crystal	space group	functional	result	observed
magnesium thioaluminate (MgAl₂S₄)	No. 82	r2SCAN+rVV10	highest zone-centre vibrational wavenumber excluding the longitudinal-optical (LO) shift 451 cm⁻¹; position of the strongest Raman peak between 120 and 400 cm⁻¹ 216 cm⁻¹; Raman scattering efficiency of the strongest peak in the 120–400 cm⁻¹ range 449.0 10⁻⁹ per cm and steradian; combined scattering efficiency of all Raman peaks from 120 to 400 cm⁻¹ (longitudinal optical phonons omitted) 608.4 10⁻⁹ per cm and steradian; area of the dominant Raman band in the 120–400 cm⁻¹ window normalised to the whole-spectrum area 71 %	-
strontium magnesium tungstate (Sr₂MgWO₆)	No. 87	DFT-r2SCAN	highest zone-centre vibrational wavenumber excluding the longitudinal-optical (LO) shift 853 cm⁻¹; position of the strongest Raman peak between 120 and 400 cm⁻¹ 137 cm⁻¹; Raman scattering efficiency of the strongest peak in the 120–400 cm⁻¹ range 78.8 10⁻⁹ per cm and steradian; combined scattering efficiency of all Raman peaks from 120 to 400 cm⁻¹ (longitudinal optical phonons omitted) 117.5 10⁻⁹ per cm and steradian; area of the dominant Raman band in the 120–400 cm⁻¹ window normalised to the whole-spectrum area 13 %	highest zone-centre phonon = 857 cm⁻¹ (powder, Raman)
BaMg(CO3)2	R-3	DFT-r2SCAN	highest zone-centre vibrational wavenumber excluding the longitudinal-optical (LO) shift 1456 cm⁻¹; position of the strongest Raman peak between 120 and 400 cm⁻¹ 271 cm⁻¹; Raman scattering efficiency of the strongest peak in the 120–400 cm⁻¹ range 15.3 10⁻⁹ per cm and steradian; combined scattering efficiency of all Raman peaks from 120 to 400 cm⁻¹ (longitudinal optical phonons omitted) 18.2 10⁻⁹ per cm and steradian; area of the dominant Raman band in the 120–400 cm⁻¹ window normalised to the whole-spectrum area 9 %	-
Au5 La1	No. 216	DFT-r2SCAN	highest zone-centre vibrational wavenumber excluding the longitudinal-optical (LO) shift 204 cm⁻¹; lowest optical phonon frequency 33 cm⁻¹; frequency ω for in-phase motion of lanthanum and its periodic copies 95 cm⁻¹	-
Os3 Sc6 Y1	No. 123	DFT-r2SCAN	highest zone-centre vibrational wavenumber excluding the longitudinal-optical (LO) shift 309 cm⁻¹; lowest optical phonon frequency 35 cm⁻¹; frequency ω for in-phase motion of yttrium and its periodic copies 81 cm⁻¹	-
In1 Ir1 Li2	No. 216	DFT-r2SCAN	highest zone-centre vibrational wavenumber excluding the longitudinal-optical (LO) shift 384 cm⁻¹; lowest optical phonon frequency 149 cm⁻¹; rms vibrational wavenumber 253 cm⁻¹	-
sodium alanate (NaAlH₄)	No. 88	DFT-r2SCAN	highest zone-centre vibrational wavenumber excluding the longitudinal-optical (LO) shift 1815 cm⁻¹; position of the strongest Raman peak between 120 and 400 cm⁻¹ 200 cm⁻¹; Raman scattering efficiency of the strongest peak in the 120–400 cm⁻¹ range 125.3 10⁻⁹ per cm and steradian; combined scattering efficiency of all Raman peaks from 120 to 400 cm⁻¹ (longitudinal optical phonons omitted) 237.6 10⁻⁹ per cm and steradian; area of the dominant Raman band in the 120–400 cm⁻¹ window normalised to the whole-spectrum area 10 %	highest zone-centre phonon = 1762 cm⁻¹ (Raman)
SiNBr	Pca21	r2SCAN+rVV10	highest zone-centre vibrational wavenumber excluding the longitudinal-optical (LO) shift 980 cm⁻¹; position of the strongest Raman peak between 120 and 400 cm⁻¹ 186 cm⁻¹; Raman scattering efficiency of the strongest peak in the 120–400 cm⁻¹ range 332.5 10⁻⁹ per cm and steradian; combined scattering efficiency of all Raman peaks from 120 to 400 cm⁻¹ (longitudinal optical phonons omitted) 350.9 10⁻⁹ per cm and steradian; area of the dominant Raman band in the 120–400 cm⁻¹ window normalised to the whole-spectrum area 54 %	-